Calculated properties

Q: What does PBEsol+DMFT give for Co2Ga2Sn (P-3m1)?
A: The electronic heat capacity coefficient γ is 11.360 mJ/(mol K²).

Q: What does PBEsol+DMFT give for AuRu (P-3m1)?
A: The electronic heat capacity coefficient γ is 4.280 mJ/(mol K²).

Q: What does PBEsol+DMFT give for CoIr2Ru2 (Immm)?
A: The electronic heat capacity coefficient γ is 18.480 mJ/(mol K²).

Task: estimate the PBEsol+DMFT result for the (110) surface of Se4Ta2Ti (C2/m) (t_film = 13.1 Å).
Answer: electronic heat capacity coefficient γ 30.639 mJ/(mol K²)

Q: What does PBEsol+DMFT give for BiNb2S6 (C2/m)?
A: The electronic heat capacity coefficient γ is 3.024 mJ/(mol K²).

Task: estimate the PBEsol+DMFT result for the (11-20) surface of Co3NiPt2Si3 (P3m1) (t_film = 3.8 Å).
Answer: electronic heat capacity coefficient γ 139.77 mJ/(mol K²)

Q: What does PBEsol+DMFT give for the (10-11) surface of hcp Ni (P63/mmc) (7.5 Å film)?
A: The electronic heat capacity coefficient γ is 33.00 mJ/(mol K²).

Q: What does PBEsol+DMFT give for CrFeIr6 (P4/mmm) (1/1 superlattice)?
A: The electronic heat capacity coefficient γ is 45.400 mJ/(mol K²).

Q: What does PBEsol+DMFT give for Ag3AuPd4V4 (C2)?
A: The electronic heat capacity coefficient γ is 41.71 mJ/(mol K²).

Task: estimate the PBEsol+DMFT result for CoSi2V2 (Immm).
Answer: electronic heat capacity coefficient γ 12.325 mJ/(mol K²)

Q: What does PBEsol+DMFT give for Co2Cu3In5 (P3m1)?
A: The electronic heat capacity coefficient γ is 46.76 mJ/(mol K²).

Task: estimate the PBEsol+DMFT result for delafossite CoO2Pd.
Answer: electronic heat capacity coefficient γ 1.236 mJ/(mol K²)
As measured, it has a Sommerfeld coefficient of 1.28 mJ/(mol K²).